{"compound": "modderite (CoAs)", "expt.": "Debye temperature = 397 K (orthorhombic MnP-type, single crystal, calorimetric, heat capacity)", "method": "r2SCAN", "highest phonon frequency [cm-1]": 305, "mean phonon frequency [cm-1]": 196, "Debye temperature of the mean phonon frequency [K]": 375, "widest phonon gap [cm-1]": 0, "zero point energy [meV/atom]": 36.4, "isochoric specific heat at 298 K [J/(g K)]": 0.344}